First-principles data

According to r2SCAN meta-GGA, Fe2Rh3Ir3 (Pmmm) has a bulk modulus B_0 of 275 GPa.

At the DFT-LDA level, Cs2PbF6 (P-3m1) shows a bulk modulus B_0 of 34 GPa.

At the r2SCAN meta-GGA level, Ba2SrWO6 (Fm-3m) shows a bulk modulus B_0 of 116 GPa.

At the r2SCAN meta-GGA level, Ba4Pd3Si (Pmm2) shows a bulk modulus B_0 of 28 GPa.

According to r2SCAN meta-GGA, Pt2SbS4 (I4_1/a) has a bulk modulus B_0 of 91 GPa.

At the r2SCAN meta-GGA level, HfTi2Sn (Cmcm) shows a bulk modulus B_0 of 112 GPa.

According to r2SCAN meta-GGA, Sr2Ca5Sn3N2 (Cmmm) has a bulk modulus B_0 of 47 GPa.

According to r²SCAN+rVV10, Ga2Se2S (Imm2) has a bulk modulus B_0 of 38 GPa.

According to r2SCAN meta-GGA, ThOs4Sb12 (Im-3) has a bulk modulus B_0 of 114 GPa.

According to r2SCAN meta-GGA, MgNi6Si6 (P6/mmm) has a bulk modulus B_0 of 181 GPa.

At the r²SCAN+rVV10 level, Sr2InBi4 (I4/mmm) shows a bulk modulus B_0 of 41 GPa.

At the r2SCAN meta-GGA level, LaMnB (P4/nmm) shows a bulk modulus B_0 of 53 GPa.

When CuWO4 (P-1) is measured, the bulk modulus is 139 GPa. According to BLYP, triclinic CuWO4 (P-1) has a bulk modulus B_0 of 58 GPa.

At the r²SCAN+rVV10 level, Sn2SiTe6 (C2/c) shows a bulk modulus B_0 of 17 GPa.

In the lab, DyVO4 (I41/amd) shows a bulk modulus of 140 GPa (from the elastic constants). At the HSE06 hybrid DFT level, zircon DyVO4 shows a bulk modulus B_0 of 140 GPa.

According to r²SCAN+D4, TiTe3 (P2_1/m) has a bulk modulus B_0 of 32 GPa.